Calculated properties

At the HSE06 level, Hf3TaSiC [Aem2] shows a formation energy of -0.44 eV per atom.

At the r2SCAN+U level, Sr3Ca5Mn7TiO24 [Cm, #8] shows a formation energy of -2.63 eV per atom.

At the SCAN+rVV10 level, RhClIBr [C2, #5] shows a formation energy of -0.77 eV per atom.

According to r2SCAN+rVV10, BiIrI6 [C2] has a formation energy of -0.31 eV per atom.

At the r2SCAN+rVV10 level, Sc2SnPo4 [C2/m] shows a formation energy of -0.79 eV per atom.

According to r2SCAN, a random alloy of Ca0.25Tm0.75Ni2Ge2 [I4/mmm] has a formation energy of -0.66 eV per atom.

According to r2SCAN, Mn3Fe [Pmmm, #47] has a formation energy of 0.04 eV per atom.

At the MACE-MPA-0+D3(BJ) (machine-learned potential) level, YAl2CNO [R-3m, #166] shows a formation energy of -1.66 eV per atom.

According to WC, BaSF [C2/m, #12] has a formation energy of -2.67 eV per atom.

At the r2SCAN level, KWMo2Te3 [P2_1/m, #11] shows a formation energy of -0.53 eV per atom.

At the r2SCAN level, Mn3Fe2 [P4_132, #213] shows a formation energy of 0.11 eV per atom.

According to r2SCAN+rVV10, GdGaI [P-3m1, #164] has a formation energy of -1.20 eV per atom.

At the r2SCAN level, CsAg3S2 [P-3m1, #164] shows a formation energy of -0.53 eV per atom.

According to PBEsol, ordered Rb0.6Na0.2Li0.2I [Imm2, #44] has a formation energy of -1.52 eV per atom.

According to r2SCAN, V3Mn3Si2 [R32, #155] has a formation energy of -0.41 eV per atom.

According to r2SCAN, BiWSbO6 [C2, #5] (spin-restricted) has a formation energy of -1.82 eV per atom.

At the r2SCAN level, Ba3YB24 [P4/mmm, #123] shows a formation energy of -0.50 eV per atom.

At the optB88-vdW level, LaPdGaSn [R3m, #160] shows a formation energy of -0.75 eV per atom.

According to r2SCAN, NaSr2Pd [C2/m] has a formation energy of -0.33 eV per atom.

At the r2SCAN+U level, K2CuCr2O8·2H2O [P-1] shows a formation energy of -1.56 eV per atom.

At the MS-B86bl level, Zr2Se3 [R-3, #148] (remark: doubtful: it includes the strain energy of another functional's geometry) shows a formation energy of -1.35 eV per atom.

According to r2SCAN+rVV10, Tl3NbSe4 [I-43m, #217] has a formation energy of -0.68 eV per atom.

Experiment gives Co2MnGe (Fm-3m) a formation enthalpy of -127 kJ/mol (at 298 K, by direct synthesis calorimetry). At the optB86b-vdW level, Heusler Co2MnGe shows a formation energy of -0.25 eV per atom.

According to PBEsol, ordered GaAs0.2Sb0.8 [Imm2, #44] has a formation energy of -0.15 eV per atom.